compound  symmetry  functional  γ [mJ/(mol K²)]  experiment
WCo  Pmma, No. 51  PBEsol+DMFT  4.764  -
Cu3Au-type Ni₃Sn  -  PBEsol+DMFT  9.072  Ni3Sn (P63/mmc): Sommerfeld coefficient 9 mJ/(mol K²) (from the heat capacity, on a polycrystal)